First-principles data

Crystal, Symmetry, System, measured, Theory, Result
WC-type molybdenum mononitride, -, -, MoN (P63mc): volume = 10.01 Å³/atom (diffraction), PET-OMAD-S (machine-learned potential), volume 10 Å³ per atom
AgVO₃ (silver vanadium trioxide), R3̄, -, -, r²SCAN, calculated least direct gap 1.72 eV
GeLuRh, P6̄2m, -, -, r²SCAN, density 11.06 g/cm³; energy above competing phases 9 meV/atom; cohesive energy 5.58 eV/atom; states at Fermi level 0.33 per eV per atom
KAlO₂ (potassium metaaluminate), I4̄2d, -, -, HSE, calculated least direct gap 5.81 eV
fcc hafnium metal, -, -, Hf (P63/mmc): volume = 22.38 Å³/atom (diffraction), DFT-LDA, volume 21 Å³ per atom
AlBa₂MoO₆, Fm3̄m, -, -, r²SCAN, density 6.58 g/cm³; cohesive energy 5.92 eV/atom; states at Fermi level 0.39 per eV per atom
MgGa3Ge, P4/nmm, compare: mixture, -, PBEsol against the same mixture, energy in PBEsol above the mixture of its competing phases 54 meV per atom
AgBiTe₂ (silver bismuth ditelluride), P3m1, -, AgBiTe2 (phase not stated): density = 8.14 g/cm³ (X-ray density), rev-vdW-DF2, density 7.21 g/cm³; energy above competing phases 30 meV/atom
Ti3Mo2Cd, P-3m1, -, -, r²SCAN, formation energy 0.0 eV per atom
BeCaF₆Li₂, Cmc2₁, -, -, HSE, calculated band gap 9.9 eV
rock-salt ZnO, Fm-3m, -0.5% biaxial strain in the (001) plane, "unstrained ZnO (P63mc): band gap = 3.37 eV (powder, 10 K, photoluminescence)", GGA-PBEsol, calculated smallest direct gap 2.213 eV
NaSi2BO6, P1, -, -, r²SCAN, static dielectric constant 5
AlSb doped to 10^20 cm⁻³ with zinc and grown at 900 °C with the anion chemical potential a fraction 0.67 of the way from the anion-poor to the anion-rich limit, -, -, -, VASP (PBEsol with hybrid band edges), log10 of the holes per cm³ 19.93; acceptor level 0.0335 eV; supersaturation -0.0338 eV
Be2SeS, P-4m2, -, -, PET-MAD-S 1.6+D3(BJ) (machine-learned potential), energy of mixing from BeSe and BeS in the F-43m structure 15.59 meV/atom
GaP doped to 10^18 cm⁻³ with magnesium and grown at 850 °C with the anion chemical potential a fraction 0.7 of the way from the anion-poor to the anion-rich limit, -, -, -, our DFT code (r²SCAN), log10 of the holes per cm³ 17.91; acceptor level 0.0392 eV; supersaturation -0.397 eV
CHfNTa, P4/mmm, -, -, GGA-PBEsol, volume 11 Å³ per atom
Al₂InN₂P, P3m1, -, -, r²SCAN, lattice constant a 3.482 Å; lattice constant c 8.702 Å; density 4.139 g/cm³; mean distance to the nearest neighbour 2.048 Å; shortest distance between two atoms 1.868 Å
MgNbN2, C2/m, -, -, r²SCAN, density 5.78 g/cm³; cohesive energy 5.65 eV/atom; states at Fermi level 0.27 per eV per atom
cubic CdO₆Sr₂W, -, -, -, HSE, calculated least direct gap 4.65 eV
rock-salt cadmium monosulfide, -, "neutral lithium in an interstitial position, in the cadmium-rich limit, using a cell of 32 atoms", -, MACE-MPA-0+D3(BJ) (machine-learned potential), formation energy -1.0 eV
CaOs3P3, Fmmm, -, -, r²SCAN+rVV10, density 10.03 g/cm³; energy above competing phases 104 meV/atom; cohesive energy 6.07 eV/atom; states at Fermi level 0.43 per eV per atom
In₄Se₃Te, P3m1, -, -, r²SCAN+rVV10, volume 31 Å³ per atom
Ba2Os2Ir2B, Imm2, -, -, r²SCAN, largest atomic moment 0.46 μB; magnetisation 0.00 T; size of the spin polarisation at Fermi level 0.0 %; lead of parallel spins over the best other order -2 meV per magnetic atom
RbCrF3, C2/c, -, -, r²SCAN+U, volume 15 Å³ per atom